Computed values

## Cd$_3$SrS$_4$ (P4/mmm)
DFT-r2SCAN results
computed minimum direct band gap: 1.248 eV

## C$_{16}$H$_{11}$IO (P1)
HSE06+D3(BJ) results
computed minimum direct band gap: 2.914 eV
directionally averaged hole effective mass (harmonic mean): 2.499 m_0

## SnPt$_4$Zr$_4$GeSi$_2$ (Pm)
GW (G₀W₀@r2SCAN) results
computed minimum direct band gap: 1.586 eV

## NbYSr$_2$O$_6$ (C2/m)
DFT-PBEsol results
computed minimum direct band gap: 3.366 eV
measured: NbYSr2O6 (P21/c): band gap = 3.9 eV (powder, diffuse reflectance)

## SnHfSe$_4$ (P2$_1$/m)
GLLB-SC results
computed minimum direct band gap: 1.671 eV

## Sr$_3$AsSb (Pmmn), keeping the Sr$_3$AsBi lattice
evGW@r2SCAN results
computed minimum direct band gap: 1.431 eV

## IrLaH$_6$ (R-3m), biaxially strained by +2.4% in the (11-20) plane
DFT-PBEsol results
computed minimum direct band gap: 2.664 eV

## SnMg2F6 (P-62m), +0.5% uniaxial strain along [0001]
DFT (LDA) results
computed minimum direct band gap: 3.978 eV